Calculated properties

Calculations on CaAuGa2 (Cmcm) with r2SCAN yield a plasma energy ħω_p of 4.97 eV, a Fermi velocity vF (rms) of 8.31 ×10⁵ m/s, a λ × ρ0 of 17.3 ×10⁻¹⁶ Ω m², a smallest principal plasma frequency of 4.62 eV, a maximum plasma frequency of 5.33 eV and a ρλ product along the best axis of 14.3 ×10⁻¹⁶ Ω m².
Calculations on Pt4AgTiCu4 (Pmmm) (P = 5 GPa) with EAM (force field) yield a lowest q = 0 optical phonon frequency ν_opt (minus sign if imaginary) of 34.35 cm-1.
With r2SCAN, we obtain for InB5O8(OH)2 (C2) a position of the strongest Raman peak of 483 cm-1, a percentage of the total Raman spectral area in the strongest line of 11, a differential Raman cross section per unit volume of the strongest line of 10 ×10⁻⁹ per cm per sr, a total Raman scattering efficiency S of 88 ×10⁻⁹ per cm per sr and a mean optical dielectric constant of 2.97.
With PET-OMat-S (machine-learned potential), we obtain for alpha-Ti2O3 (+3% uniaxial deformation along [1-100]) an average volume per atom of 11 A^3/atom. Measurements on unstrained Ti2O3 (R-3c) find a volume of 10.53 Å³/atom (diffraction).
Calculations on PbAt2 (R-3m) with r2SCAN+rVV10 yield a ΔEf of -0.8 eV atom⁻¹.
With r2SCAN, we obtain for a vacancy on the O sublattice next to a vacancy on the Zr sublattice (VO–VZr) in monoclinic ZrO2 (P2_1/c) (remark: the host may rearrange around v_O–v_Zr(+1); the host may rearrange around v_O–v_Zr(0)) a transition level ε(+/0) measured from the VBM of 0.71 eV.
With optPBE-vdW, we obtain for Tl2SnH5F (I4mm) (remark: doubtful) a hole effective mass (harmonic mean over directions) of 1.031 mₑ.
Calculations on C28H26N2O4Ti (C2) with r2SCAN+rVV10 yield a nearest-neighbour bond length d(H–C) of 1.08 Å, a nearest-neighbour bond length d(C–O) of 1.19 Å, a nearest-neighbour bond length d(N–C) of 1.19 Å, a first-neighbor distance r(C–C) of 1.38 Å and a nearest-neighbour bond length d(N–Ti) of 2.00 Å.
Calculations on Nb3B2 (P4/mbm) with AM05 (remark: doubtful: it includes the strain energy of another functional's geometry) yield a ΔEf of -0.7 eV atom⁻¹.
With r2SCAN, we obtain for the (100) face of CeNiPb (F-43m) (NM calculation) (remark: may be polar) a surface energy σ of 1.1 J m⁻².
Calculations on substitutional N on the O site next to a vacancy on the Y sublattice (NO–VY) in bixbyite Y2O3 with r2SCAN yield a metastable transition level ε(4+/3+) measured from the VBM of 0.23 eV, a metastable transition level ε(3+/2+) measured from the VBM of -0.21 eV, a metastable transition level ε(0/-) measured from the VBM of 2.61 eV, a metastable transition level ε(-/2-) measured from the VBM of 2.63 eV and a metastable transition level ε(2-/3-) measured from the VBM of 2.10 eV.
Calculations on La6CoCu2 (P21/c) with r2SCAN yield a Vzz(Co) of -6.51 ×10²¹ V/m², a (Vxx − Vyy)/Vzz at the Co site of 0.17, a size of the Co NMR quadrupolar coupling CQ of 66.1 MHz, a maximum cobalt nuclear quadrupole resonance (NQR) frequency of 14.1 MHz, a Vzz(Cu) of 2.49 ×10²¹ V/m² and a (Vxx − Vyy)/Vzz at the Cu site of 0.72.
With r2SCAN+rVV10, we obtain for CeAgBr6 (P-1) a mean Bader atomic volume of silver of 18.4 Å3, a mean Bader atomic volume of cerium of 18.7 Å3 and a mean Bader atomic volume of bromine of 37.1 Å3.
Calculations on K2NaYCl6 (P2_1/c) with r2SCAN+rVV10 yield an effective mass of electrons along the crystallographic b axis of 9.0 mₑ, a me* at 14° from the ab-plane normal of 15 mₑ and an effective electron mass at 14° to the a direction of 26 mₑ.
Calculations on V3WRu2 (Cmmm) with r2SCAN yield an interband imaginary permittivity ε″ at 3 eV of 29 and an interband imaginary permittivity ε″ at 5 eV of 14.
Calculations on Ru2HfGa (Fm-3m) with r2SCAN yield a calculated energy gap of 0.0 eV.
Calculations on CaMg4Ge3 (P4/mmm) with r2SCAN yield a 11 component of the elastic stiffness tensor in Voigt notation of 117 GPa, a 12 component of the elastic stiffness tensor in Voigt notation of 15.8 GPa, a 13 component of the elastic stiffness tensor in Voigt notation of 28.0 GPa, a 33 component of the elastic stiffness tensor in Voigt notation of 118 GPa, a 44 component of the elastic stiffness tensor in Voigt notation of 29.4 GPa and a 66 component of the elastic stiffness tensor in Voigt notation of 29.6 GPa.
With r2SCAN+DMFT at 600 K with a fixed double counting, we obtain for Co3Al2B2 (Cmmm) a relative DMFT spectral weight of the magnetic ions at the poorer gap edge (taken as 0 for no gap or a gap set by a wide band) of 0.00 % and a mean persistent Co moment (DMFT) of 0.16 μ_B.
With r2SCAN+U, we obtain for orthorhombic perovskite YCoO3 an average vibrational frequency of the yttrium atoms of 193 cm-1, an average vibrational frequency of the cobalt atoms of 326 cm-1 and an average vibrational frequency of the oxygen atoms of 466 cm-1.
Calculations on LaY4Cu5 (P4/mmm) with r2SCAN yield a lightness in the CIE L*a*b* color space of 70, an a* of 7, a colour coordinate b* of 1 and a CIELAB chroma C* of 7.
With r2SCAN, we obtain for CrMnP2 (P2_1/m) a ΔEf of -0.5 eV atom⁻¹.
With HSE06, we obtain for the (100) face of Ca4As2S (I-42d) (half a layer of Ca termination above 2 S, from the bulk band edges) an E_vac − E_CBM of 1.3 eV.
With r2SCAN+U, we obtain for V3(PO4)2 (P2_1/c) a mean atoms-in-molecules (AIM) charge on V of 1.57 e, a mean atoms-in-molecules (AIM) charge on P of 3.88 e and a mean atoms-in-molecules (AIM) charge on O of -1.56 e.
With r2SCAN, we obtain for the (111) face of SrLaRh4 (F-43m) (half a layer of Rh termination above La) a work function Φ of 2.6 eV.